Calculated properties

formula  symmetry  system  functional  remark  result  expt.
As$_3$Se$_2$  R$\bar{3}$m, rhombohedral  neutral Se-site vacancy (VSe), 35-atom simulation cell  r²SCAN+D3(BJ)  -  mean outward shift of the defect site's first shell of neighbours 0.191 Å; largest shift of a host atom 0.485 Å  -
TaWSeS3  Pm  -  r²SCAN+rVV10  -  volume 19 Å³/atom  -
intermetallic Mn$_2$CoAl  F$\bar{4}$3m, cubic  +1.5% (110) biaxial strain  r²SCAN  -  net magnetic moment 2.0 μB/atom  unstrained Mn2CoAl (F-43m): saturation moment per atom = 0.4875 μB (polycrystal, 5 K, SQUID)
ordered Ga$_{0.25}$Al$_{0.75}$P$_{0.25}$Sb$_{0.75}$  Cm, monoclinic  -  HSE  -  formation energy -0.3 eV/atom  -
intermetallic Mn$_2$WGa  Fm$\bar{3}$m, cubic  -  r²SCAN  -  elastic constant (C11) 177 GPa; elastic constant (C12) 137 GPa; elastic constant (C44) 126 GPa  -
Ge/Si0.0625Ge0.8125Sn0.125 on Si0.1875Ge0.8125(001)  -  -  HSE06 + SOC  -  electron barrier from the first layer into the second -0.0602 eV; hole barrier from the first layer into the second -0.193 eV; calculated first layer's gap 0.710 eV; calculated second layer's gap 0.456 eV  -
barium lanthanum selenide BaLa$_5$Se$_6$  C2/m, monoclinic  -  r²SCAN+rVV10  -  field gradient Vzz (Ba) -0.76 ×10²¹ V/m²; field gradient's asymmetry (Ba) 0.10; quadrupole coupling size (Ba) 4.32 MHz; highest NQR line (Ba) 2.17 MHz  -
C21H15FO  C2  -  r²SCAN+rVV10  -  mean Bader charge (C) 0.02 e; mean Bader charge (H) 0.10 e; mean Bader charge (O) -1.18 e; mean Bader charge (F) -0.69 e  -
FePd8Au2  C2/m  -  r²SCAN  -  states at the Fermi level per eV per atom of its element (Fe 3d) 0.35; states at the Fermi level per eV per atom of its element (Pd 4d) 0.78; states at the Fermi level per eV per atom of its element (Au 5d) 0.20  -
WP$_4$O$_{13}$  P$\bar{1}$, triclinic  -  r²SCAN+rVV10 shifted to the HSE06 gap  -  refractive index at 589 nm (at 40° from c) 1.84; refractive index at 589 nm (at 36° from b) 1.97; refractive index at 589 nm (at 24° from a) 2.01  -
Ba$_2$PN$_3$  P$\bar{1}$, triclinic  absolute temperature 600 K  r²SCAN  -  cubic forces at classical thermal displacements percent of harmonic 22; four phonon percent of heat carrying phonons scattering 20; tunnelling percent of conductivity 28  -
sodium silver chloride Na$_4$AgCl$_5$  Immm, orthorhombic  -  r²SCAN  -  electron density of states mass 0.48 m_e; effective density of conduction states at 300 K 8.3e+18 per cm³; distance to the next conduction band 2.04 eV; hole mass 1.6 m_e; hole density of states mass 7.6 m_e; effective density of valence states at 300 K 5.3e+20 per cm³  -
Tl$_2$AsCl$_5$  I4mm, tetragonal  -  HSE  -  calculated least direct gap 4.10 eV; calculated band gap with spin-orbit coupling 3.75 eV; calculated least direct gap with spin-orbit coupling 3.75 eV  -
Tl$_3$Np$_3$GeS$_8$  R$\bar{3}$m, rhombohedral  -  r²SCAN+rVV10  -  nearest neighbours (Ge–S) 2.71 Å; nearest neighbours (Np–S) 2.72 Å; nearest neighbours (Tl–S) 3.19 Å  -
Ca(HSeO$_3$)$_2$·H$_2$O  P$\bar{1}$, triclinic  -  r²SCAN  -  rms displacement along one axis at 298 K (Ca) 0.098 Å; rms displacement along one axis at 298 K (H) 0.178 Å; rms displacement along one axis at 298 K (Se) 0.105 Å; rms displacement along one axis at 298 K (O) 0.132 Å  -
V$_5$Si$_2$P  I4/mcm, tetragonal  -  r²SCAN  -  states at the Fermi level per eV per atom of its element (V 3d) 1.07; states at the Fermi level per eV per atom of its element (Si 3p) 0.086; states at the Fermi level per eV per atom of its element (P 3p) 0.078  -
intermetallic Ti$_5$Ru$_4$Zn  P4/mmm, tetragonal  neutral Zn antisite on the Ti site (ZnTi) (site 3 of 3), 40-atom simulation cell  HSE  -  density of states within about 0.4 eV of the Fermi level 0.250 states/eV per atom  -
NiIrAu  P4/nmm  -  HSE  -  calculated band gap 0.0 eV  -
intermetallic Mg$_4$IrPdIn$_2$  P$\bar{6}$m2, hexagonal  -  HSE  -  density of states within about 0.2 eV of the Fermi level 0.438 states/eV per atom  -
YScCO  P63mc  on the lattice of YAlCO  HSE06+BSE  -  median energy of the optical transitions 4.945 eV  -
full-Heusler Ru$_2$TiSn  -  -  r²SCAN + SOC  The undoped crystal's own electrons and holes change the coefficient by 10 μV/K or more up to 10¹⁹ per cm³ at 300 K, up to 10¹⁹ at 600 K and up to 10²⁰ at 900 K, and the second set's often at heavier doping and lower temperature too. Those values hang on the gap, and on giving electrons and holes the same relaxation time. HSE06 gives these bands a gap of 0.66 eV  undoped Seebeck coefficient with scattering by density of states (300 K) 246 μV/K; undoped Seebeck coefficient with scattering by density of states (600 K) 143 μV/K; undoped Seebeck coefficient with scattering by density of states (900 K) 109 μV/K  -
cesium platinum carbide Cs$_2$PtC$_2$  P$\bar{3}$m1, trigonal  -  r²SCAN  -  calculated band gap 1.3 eV  -
intermetallic Pd$_8$Zn$_2$Bi  C2/m, monoclinic  -  r²SCAN  -  resistivity times mean free path along worst axis 22.3 ×10⁻¹⁶ Ω m²  -
W2MoC3  Cm  -  r²SCAN  -  density of states within about 0.2 eV of the Fermi level 0.161 states/eV per atom; Drude plasma energy (mean over directions) 3.482 eV; resistivity times mean free path, ρλ (mean over directions) 23.15 10⁻¹⁶ Ω m²  -
lead selenide PbSe$_3$  P2$_1$/m, monoclinic  free carriers (electrons)  r²SCAN + SOC  The undoped crystal's own electrons and holes change the coefficient by 10 μV/K or more up to 10¹⁸ per cm³ at 300 K, up to 10¹⁹ at 600 K and up to 10²⁰ at 900 K, and the second set's often at heavier doping and lower temperature too. Those values, of which some even have their sign reversed, hang on the gap, and on giving electrons and holes the same relaxation time. r2SCAN usually makes a gap too narrow. HSE06 gives these bands a gap of 0.39 eV  Seebeck coefficient at 600 K (doping 1e+18 per cm³) 64 μV/K; Seebeck coefficient at 600 K (doping 1e+19 per cm³) -139 μV/K; Seebeck coefficient at 600 K (doping 1e+20 per cm³) -161 μV/K; Seebeck coefficient at 600 K (doping 1e+21 per cm³) -83 μV/K  -
zinc tantalum nitride Zn$_2$TaN$_3$  Cmc2$_1$, orthorhombic  absolute temperature 300 K  r²SCAN  -  lattice thermal conductivity (a) 21 W/(m K); lattice thermal conductivity (b) 22 W/(m K); lattice thermal conductivity (c) 25 W/(m K)  -
amorphous Si$_{72}$H$_{28}$ (2.238 g/cm3)  -  -  r²SCAN with HSE06's shift  a learned potential made the glass; this method failed a lab check: refractive index  refractive index at 633 nm 3.846  -
Ti2AsPSe8  C2/m  -  rev-vdW-DF2  -  density of states within about 0.4 eV of the Fermi level 0.426 states/eV per atom  -
Ag2Au2Zn7  C2/m  -  r²SCAN  -  permittivity at 633 nm (ε1) -20; permittivity at 633 nm (ε2) 18  -
intermetallic Hf$_7$AgGa$_2$ (115) surface  P4/mmm, tetragonal  -  r²SCAN  -  work function 4.1 eV  -
barium lutetium iron oxide Ba$_2$LuFeO$_6$  Fm$\bar{3}$m, cubic  -  r²SCAN+U  -  net magnetic moment 0.0 μB/atom  -
La$_6$SiP$_2$Se$_3$  C2/m, monoclinic  -  r²SCAN+rVV10  -  plasma frequency 3.53 eV; rms Fermi velocity 6.50 ×10⁵ m/s; resistivity times mean free path 26.3 ×10⁻¹⁶ Ω m²; lowest plasma frequency 3.35 eV; highest plasma frequency 3.64 eV; resistivity times mean free path along best axis 24.7 ×10⁻¹⁶ Ω m²  -